When SiC (3C (zinc blende), F-43m) is measured, the highest zone-centre phonon is 797.5 cm⁻¹ (292 K, FTIR reflectance). Within GGA-PBEsol, 2H-SiC in P63mc (remark: without LO-TO splitting) is found to have a highest zone-center phonon frequency of 826 cm⁻¹.
NiCr2O7 in P21 was studied in GGA-PBE, where its largest atomic moment equals 1.42 μB, its magnetisation equals 0.00 T and its lead of parallel spins over the best other order equals -13 meV per magnetic atom.
Within HSE06 with spin-orbit coupling, PdGeS in R3 is found to have a computed band gap of 0.78 eV.
When MnI2 (CdI2 type, P-3m1) is measured, the ordered moment is 4.6 μB (for Mn, helimagnetic phase). Within r²SCAN+U, MnI2 in P63mc is found to have a largest atomic moment of 4.65 μB, a magnetisation of 0.00 T and a lead of parallel spins over the best other order of -1 meV per magnetic atom.
Within r²SCAN+rVV10, CaPdAs2 in Cmcm is found to have a net magnetic moment of 0.00 μB per atom.
Within DD-r²SCANH with spin-orbit coupling, Si3O4BrCl3 in C2 is found to have an excess of the least direct gap over the band gap by DD-r2SCANH of 0.02 eV.
PbSn2GeS4 in R3m was studied in HSE06, where its computed band gap equals 0.55 eV.
WNbC2 in P-6m2 was studied in GGA-PBEsol, where its resistivity from phonons at 300 K (in the basal plane) equals 20.46 μΩ cm, its resistivity from phonons at 300 K (along c) equals 68.08 μΩ cm, its electron-phonon coupling constant λ equals 0.543 and its electrons' mean free path at 300 K equals 4.271 nm.
The (11-20) facet of ordered Al0.5Ga0.5N in P3m1 (7.9 Å slab) was studied in HSE06@PBE, where its computed band gap equals 3.29 eV.
A sheet of MoSSe in Cm (thickness 1 layer) was studied in MACE-MPA-0+D3(BJ) (machine-learned potential), where its cleavage energy equals 0.54 J/m².
Within r²SCAN, CrThTe3 in Pnma is found to have a volume of 29.5 Å³ per atom.
LiCdScF6 in P-31c was studied in r²SCAN, where its formation energy equals -3.41 eV per atom.
Within r²SCAN, CeThRu4B4 in F222 is found to have a volume of 14.8 Å³ per atom.
Within r²SCAN, MoIrSi in Pnma is found to have a net magnetic moment of 0.00 μB per atom.
ordered Zr0.5Ti0.5Nb in Fm-3m was studied in r²SCAN, where its largest atomic moment equals 0.70 μB, its magnetisation equals 0.20 T, its size of the spin polarisation at Fermi level equals 8 % and its lead of parallel spins over the best other order equals 8.3 meV per magnetic atom.
Within r²SCAN, static, by perturbation theory, Sn2ClF3 in P213 is found to have a powder-averaged static d of 1.72 pm/V and a largest static d for like polarisations of 2.36 pm/V.